ferroelectric LiTaO₃ (R3c) by DFT-HSE06 -> theoretical minimum direct energy gap 5.49 eV, theoretical band gap including spin-orbit coupling 5.34 eV [experiment: smallest direct gap = 4.9 eV (298 K), band gap = 4.53 eV (powder, diffuse reflectance)]
CuMn2F6 (C2/m), element: Cu by r²SCAN+U+V (U and V by linear response) -> largest magnetic moment on any atom calculated with r2SCAN+U+V 4.23 μ_B
Ga₈O₁₁ (C2/m) by DFT-r2SCAN -> density ρ 5.88 g/cm3, cohesion energy 4.82 eV per atom, DOS at E_F 0.02 per eV per atom
VTaN₂ (Imm2) by DFT-PBEsol -> enthalpy of formation -1.33 eV per atom
Cs₂NaAuF₆ (P4/mmm) by r²SCAN+rVV10 -> atomic volume 17.8 A^3/atom
BeFe₂(TeO₃)₄ (Cc) by r²SCAN+U -> atomic volume 15.3 A^3/atom
ScZrN₂ (R3̄m) by PBEsol with the coupling to phonons -> electronic specific heat coefficient γ 3.32 mJ/(mol K²)
PbAlIO₆ (P312) by HSE06 with spin-orbit coupling -> single-axis share of the spin texture at the conduction band minimum in HSE06 50 %, HSE06 spin-splitting energy ΔE at the CBM 15 meV, E_g (HSE06+SOC) 3.25 eV, HSE06 spin splitting at the valence band maximum 2 meV, Rashba parameter at the conduction band minimum (HSE06) 0.34 eV Å, overall weight of one spin axis in the CB-edge spin texture with the HSE06 hybrid functional 50 %